DFT results

Task: estimate the GGA-PBEsol result for LaY4Cu (P4/mmm).
Answer: softest optical mode frequency at q = 0 (negative if unstable) 53.39 cm^-1, e-ph resistivity at 300 K (I ∥ ab) 72.94 μΩ·cm, phonon-limited resistivity along the c axis at 300 K 230.5 μΩ·cm, electron-phonon coupling constant λ 1.018 and electron mean free path λ (300 K) 1.513 nm

Task: estimate the SevenNet-l3i5 (machine-learned potential) result for BaCa3O4 (Pm-3m).
Answer: mean atomic volume 17 A^3/atom

Q: What does HSE06 with r2SCAN's spin-orbit shift give for ScOBr on Mo0.25W0.75S2?
A: The computed bandgap of Mo0.25W0.75S2 is 2.05 eV and the computed bandgap of ScOBr is 4.83 eV.

Task: estimate the r2SCAN+rVV10 result for a pentatitanium trisilicide (0001) [P6_3/mcm]/cesium hexachlorostannate (111) [Fm-3m] junction.
Answer: shortest distance across the interface 2.36 Å and dipole-induced potential shift at the interface -1.26 eV

Task: estimate the r2SCAN shifted to the HSE06 gap result for RhF3 (Cmc21).
Answer: refractive index in the long-wavelength limit 2.09, optical permittivity ε_opt 4.36, refractive index at 589 nm 2.28, long-wavelength Δn 0.025, 589 nm birefringence 0.030 and Abbe coefficient 5.7

Q: What does r²SCAN give for IrZnGe (P4/nmm)?
A: The free-carrier plasma energy without interband screening is 4.83 eV, the unscreened plasma energy (minimum over polarisation directions) is 4.28 eV, the energy of the lowest plasmon mode is 1.13 eV, the transparency window width above the plasmon energy is 0.00 eV, the fraction of incident sunlight absorbed by an opaque specimen is 54 % and the fraction of daylight transmitted by a 10-nm-thick film is 30 %.

Task: estimate the r²SCAN result for MgHf16Ni31Al16 (I-43m).
Answer: mass per unit volume 9.58 g cm⁻³, energy relative to competing phases 36 meV atom⁻¹, cohesive energy 5.38 eV atom⁻¹ and DOS at the Fermi level 0.68 per eV per atom

Task: estimate the r2SCAN+rVV10 result for Y2SnAt2 (R-3m).
Answer: formation energy per atom -1.2 eV atom⁻¹

Task: estimate the r2SCAN+U result for orthorhombic perovskite YCoO3 (at 300 K).
Answer: median heat-carrier MFP 66 nm, median speed of heat-carrying phonons 3.9 km s⁻¹ and median τph (heat carriers) 13 ps

Q: What does revPBE give for La2Zr2O7 (Fd-3m)?
A: The elastic modulus C33 is 254 GPa, the elastic modulus C44 is 80.6 GPa and the elastic modulus C66 is 80.6 GPa.

Task: estimate the r²SCAN result for Li3B7O12 (P-1).
Answer: C11 204 GPa, C12 53.2 GPa, C13 26.0 GPa, C22 109 GPa, C23 39.3 GPa and C33 104 GPa

Q: What does r²SCAN give for Sr2Ga5Al3 (Ibam)?
A: The free-carrier plasma energy without interband screening is 4.26 eV, the unscreened plasma energy (minimum over polarisation directions) is 2.32 eV, the energy of the lowest plasmon mode is 12.94 eV, the fraction of incident sunlight absorbed by an opaque specimen is 39 %, the fraction of daylight transmitted by a 10-nm-thick film is 15 % and the spectral width of the indefinite-permittivity range is 0.18 eV.

Task: estimate the r²SCAN result for Ag2CuGeS4 (I-4).
Answer: shear modulus 17.7 GPa, E-modulus 49.0 GPa, Poisson's ratio (μ) 0.38, mass per unit volume 4.81 g cm⁻³, hydrostatic bulk modulus 69.6 GPa and universal anisotropy 1.3

Q: What does r2SCAN+rVV10 and r2SCAN give for 1T-HfS2?
A: The frequency of the most intense Raman mode is 335 cm^-1, the percentage contribution of the strongest mode to the total integrated Raman intensity is 78, the scattering efficiency of the most intense Raman band is 2100 ×10⁻⁹ per cm per sr, the differential Raman cross section per unit volume summed over all lines is 2700 ×10⁻⁹ per cm per sr and the average ion-clamped dielectric constant is 7.51.
As measured, HfS2 (P-3m1) has an electronic permittivity of 6.2 (in the basal plane).

Task: estimate the EAM (force field) result for Ta2MoCo (P4/mmm).
Answer: softest optical mode frequency at q = 0 (negative if unstable) 99.53 cm^-1

Q: What does r2SCAN+rVV10 give for amorphous silicon-nitrogen-oxygen (68 at.% Si, 24 at.% N and 8 at.% O, density 2.502 g/cm³) (remark: a learned potential made the glass; this method failed its lab check; its conductivities tend to be low)?
A: The Allen–Feldman thermal conductivity κAF at T = 600 K is 0.899 W/(m K).

Q: What does r²SCAN give for MgZrPt2(111) (Fm-3m) (terminated by a half-occupied layer of Mg, with Pt beneath)?
A: The isotropic surface stress f (tensile positive) is 1.6 N/m.

Task: estimate the r2SCAN+U+rVV10 shifted to the HSE06 gap result for Na2Mn3I2Cl6 (R-3m).
Answer: threshold energy for direct absorption of 1 per micrometer 4.11 eV, computed onset–gap separation (E_onset − E_gap) 0.07 eV, threshold energy for direct absorption of 10 per micrometer 5.18 eV, direct absorption coefficient at 589 nm 0.00 per μm and η_max of an ideal 0.5 μm thick solar cell (direct transitions only) 0.0 %

Q: What does r²SCAN give for Pt7InSn2Bi2 (I4/mmm)?
A: The ⟨q_Bader⟩(Pt) is -0.61 e, the ⟨q_Bader⟩(In) is 1.14 e, the ⟨q_Bader⟩(Sn) is 0.88 e and the ⟨q_Bader⟩(Bi) is 0.69 e.

Q: What does HSE give for Y2Ti3O7S2 (Cmc2_1)?
A: The formation energy per atom is -3.1 eV atom⁻¹.

Q: What does r²SCAN give for TbRuGa3 (Pm-3m)?
A: The CIELAB lightness L* is 78, the a* is -2, the CIELAB b* (+ yellow, − blue) is 3 and the CIELAB chroma is 4.

Task: estimate the r²SCAN result for SrSnB12 (Fm-3m).
Answer: electric field gradient Vzz at Sr 0.00 ×10²¹ V/m², electric field gradient Vzz at Sn 0.00 ×10²¹ V/m², electric field gradient Vzz at B -1.22 ×10²¹ V/m², (Vxx − Vyy)/Vzz at the B site 0.07, abs(CQ) for B 1.19 MHz and highest nuclear quadrupole resonance frequency of boron 0.597 MHz

Task: estimate the r²SCAN result for a neutral missing copper atom in Hf3Co8Cu (R3m) (Cu-rich).
Answer: energy of formation 1.8 eV

Task: estimate the r²SCAN result for LiBaMoN3 (Cmcm).
Answer: r2SCAN band gap without spin-orbit coupling 0.83 eV